According to PET-OMAD-S (machine-learned potential), SrCu2Si2 (Fmmm) has a mean linear thermal expansion coefficient at 300 K of 14.87 10⁻⁶/K, a mean Grüneisen parameter at 300 K of 1.692, a heat capacity at constant pressure at 300 K of 117.30 J/(mol K) and an entropy at 298.15 K of 150.65 J/(mol K).

According to r²SCAN, La2Rh3Sn5 (Ibam) has an isochoric heat capacity (50 K) of 107 J/(mol K), an isochoric heat capacity (100 K) of 189 J/(mol K), an isochoric heat capacity (200 K) of 231 J/(mol K), an isochoric heat capacity (298 K) of 241 J/(mol K), an isochoric heat capacity (600 K) of 247 J/(mol K) and an isochoric heat capacity (1000 K) of 249 J/(mol K).

At the r²SCAN level, ThAu2 (P6/mmm) shows an energy above hull of 0.0 meV/atom, a cohesive energy of 5.04 eV/atom, a states at Fermi level of 0.53 per eV per atom, an unenhanced Sommerfeld coefficient of 3.72 mJ/(mol K²), a density of 15.23 g/cm³ and a formation energy with spin-orbit coupling of -0.808 eV/atom.

At the r2SCAN, harmonic, at constant volume level, Co6BeSi12 (C2/m) (element: Be) shows a harmonic heat capacity at 298 K by r2SCAN of 395 J/(mol K).

At the PET-OMAD-S (machine-learned potential) level, AlAs (P42/mnm) shows a lowest optical phonon at the zone centre (negative if imaginary) of 30.60 cm⁻¹, a mean linear thermal expansion coefficient at 300 K of 3.186 10⁻⁶/K, a mean Grüneisen parameter at 300 K of 0.379, a heat capacity at constant pressure at 300 K of 44.46 J/(mol K) and an entropy at 298.15 K of 57.76 J/(mol K). In the lab, AlAs (F-43m) shows a Grüneisen parameter of 0.66 (high-temperature value, thermal expansion) and a heat capacity of 45.8 J/(mol K) (300 K). In the lab, AlAs (cubic, F-43m) shows a standard entropy of 60.2 J/(mol K) (298 K). In the lab, AlAs (sphalerite, F-43m) shows a linear thermal expansion coefficient of 5.2 10⁻⁶/K (300 to 1100 K, mean, from lattice parameter data).

At the r²SCAN level, Si (C2/m) shows a vibrational entropy (50 K) of 0.9 J/(mol K), a vibrational entropy (100 K) of 4.2 J/(mol K), a vibrational entropy (200 K) of 12.1 J/(mol K), a vibrational entropy (298 K) of 19.3 J/(mol K), a vibrational entropy (600 K) of 34.6 J/(mol K) and a vibrational entropy (1000 K) of 46.9 J/(mol K). When Si (Fd-3m) is measured, the standard entropy is 18.7 J/(mol K) (298.2 K, heat capacity integration).

At the r²SCAN level, IrCu4Zn4 (I4/mmm) shows an energy above hull of 57 meV/atom, a cohesive energy of 3.29 eV/atom, a states at Fermi level of 0.33 per eV per atom, an unenhanced Sommerfeld coefficient of 7.11 mJ/(mol K²), a density of 10.31 g/cm³ and a formation energy with spin-orbit coupling of -0.106 eV/atom.

According to r²SCAN, MnRu3 (Imm2) has an energy above hull of 36 meV/atom, a cohesive energy of 5.55 eV/atom, a states at Fermi level of 0.78 per eV per atom, an unenhanced Sommerfeld coefficient of 7.32 mJ/(mol K²) and a density of 11.09 g/cm³.

According to r²SCAN, Pd14Te (P-1) has an energy above hull of 15 meV/atom, a cohesive energy of 4.05 eV/atom, a states at Fermi level of 1.15 per eV per atom, an unenhanced Sommerfeld coefficient of 40.8 mJ/(mol K²), a density of 11.62 g/cm³ and a formation energy with spin-orbit coupling of -0.066 eV/atom.

At the r²SCAN level, Ba5SrAg6 (Cmmm) shows an energy above hull of 43 meV/atom, a cohesive energy of 2.66 eV/atom, a states at Fermi level of 0.90 per eV per atom, an unenhanced Sommerfeld coefficient of 25.4 mJ/(mol K²) and a density of 5.92 g/cm³.

According to first-order quasi-harmonic phonons in HSE06 (with r2SCAN's k-mesh correction), orthorhombic-I zirconium oxide (ZrO2) has a mean linear thermal expansion at 300 K by HSE06 of 5.5 10⁻⁶/K, a mean linear thermal expansion from 300 to 1000 K by HSE06 of 6.7 10⁻⁶/K, a mean Grüneisen parameter at 300 K by HSE06 of 1.37, a thermal pressure coefficient at 300 K by HSE06 of 3.62 MPa/K, a Reuss bulk modulus at 300 K by HSE06 of 216.8 GPa and a heat capacity at constant pressure at 300 K by HSE06 of 56.7 J/(mol K). As measured, ZrO2 (Pbca) has a bulk modulus of 220 GPa (orthorhombic-I, powder, isothermal, high-pressure phase, extrapolated to zero pressure, K' assumed 5, diamond anvil cell XRD). As measured, ZrO2 (phase not stated) has a linear thermal expansion coefficient of 7.6 10⁻⁶/K (temperature range). As measured, ZrO2 (α, monoclinic, P21/c) has a heat capacity of 13.43 cal/(mol K) (single crystal, 298.15 K).

At the r²SCAN level, CrPd3Au4 (Immm) shows an energy above hull of 3 meV/atom, a cohesive energy of 3.82 eV/atom, a states at Fermi level of 0.42 per eV per atom, an unenhanced Sommerfeld coefficient of 8.00 mJ/(mol K²), a density of 14.88 g/cm³ and a formation energy with spin-orbit coupling of -0.146 eV/atom.

At the r²SCAN level, Sc7C5 (C2/m) shows an energy above hull of 83 meV/atom, a cohesive energy of 6.07 eV/atom, a states at Fermi level of 0.40 per eV per atom, an unenhanced Sommerfeld coefficient of 11.3 mJ/(mol K²) and a density of 3.65 g/cm³.

At the PBEsol+DMFT level, Sr2Ni4CuSb3 (P-4m2) shows an electronic heat capacity coefficient γ of 19.54 mJ/(mol K²).

According to r²SCAN, MgZr3Pd4 (I4/mmm) has an energy above hull of 65 meV/atom, a cohesive energy of 5.02 eV/atom, a states at Fermi level of 0.76 per eV per atom, an unenhanced Sommerfeld coefficient of 14.32 mJ/(mol K²) and a density of 8.38 g/cm³.

At the r²SCAN level, Sr11Ir4O24 (I41/a) shows a vibrational entropy (50 K) of 94 J/(mol K), a vibrational entropy (100 K) of 292 J/(mol K), a vibrational entropy (200 K) of 663 J/(mol K), a vibrational entropy (298 K) of 959 J/(mol K), a vibrational entropy (600 K) of 1564 J/(mol K) and a vibrational entropy (1000 K) of 2044 J/(mol K).

At the GGA-PBEsol level, In4Bi3P (P-43m) shows a mean linear thermal expansion coefficient at 300 K of 3.732 10⁻⁶/K, a mean Grüneisen parameter at 300 K of 0.394, a heat capacity at constant pressure at 300 K of 193.04 J/(mol K) and an entropy at 298.15 K of 374.48 J/(mol K).

At the r²SCAN level, NiPdTe3 (Pm) shows an energy above hull of 91 meV/atom, a cohesive energy of 3.31 eV/atom, a states at Fermi level of 0.48 per eV per atom, an unenhanced Sommerfeld coefficient of 5.60 mJ/(mol K²), a density of 7.69 g/cm³ and a formation energy with spin-orbit coupling of -0.192 eV/atom.

According to ab initio molecular dynamics (r2SCAN, at a learned potential's melting point), ZrGe (Pnma) has a heat of fusion by ab initio dynamics of 70.8 kJ/mol, a change of volume on melting of 7.6 %, a volume of the crystal at the calculated melting point, by ab initio dynamics of 20.55 Å³ per atom, a density of the melt at the calculated melting point, by ab initio dynamics of 6.15 g/cm³, a mean diffusion coefficient of the melt's atoms at the calculated melting point, by ab initio dynamics of 1.4 10⁻⁵ cm²/s and a density of states at the Fermi level of the melt at the calculated melting point, by ab initio dynamics of 0.71 per eV and atom.

At the PET-OMat, harmonic, on a structure that the potential relaxed and DFT didn't level, NiCoMoS4 (I-42d) shows a ratio of the lowest phonon gap's upper edge to its lower (1 if there is no gap) by a learned potential of 1.02, a zero-point energy by a learned potential of 47.8 meV per atom and a vibrational entropy at 298 K by a learned potential of 165.2 J/(mol K).

According to r²SCAN, SrPtZn (Pnma) has an energy above hull of 6 meV/atom, a cohesive energy of 3.75 eV/atom, a states at Fermi level of 0.30 per eV per atom, an unenhanced Sommerfeld coefficient of 2.10 mJ/(mol K²), a density of 8.86 g/cm³ and a formation energy with spin-orbit coupling of -0.737 eV/atom.

According to PET-OMat, harmonic, on a structure that the potential relaxed and DFT didn't, In2RuO5 (Pnma) has a ratio of the lowest phonon gap's upper edge to its lower (1 if there is no gap) by a learned potential of 1.02, a zero-point energy by a learned potential of 60.9 meV per atom and a vibrational entropy at 298 K by a learned potential of 168.8 J/(mol K).

According to r2SCAN, harmonic, at constant volume, ScTaGe (P4/nmm) has a harmonic heat capacity at 298 K by r2SCAN of 70.2 J/(mol K).

According to harmonic phonons (r2SCAN+U+rVV10, with PBEsol+U's Born charges), copper(II) metavanadate (CuV2O6) (P-1) has a ratio of the lowest phonon gap's upper edge to its lower (1 if there is no gap) by r2SCAN+U of 1, a zero-point energy by r2SCAN+U of 75.4 meV per atom, a vibrational entropy at 298 K by r2SCAN+U of 158.4 J/(mol K) and a harmonic heat capacity at 298 K by r2SCAN+U of 162.0 J/(mol K). In experiments on CuV2O6 (P-1), the heat capacity is 175.1 J/(mol K) (powder, 320 K, DSC).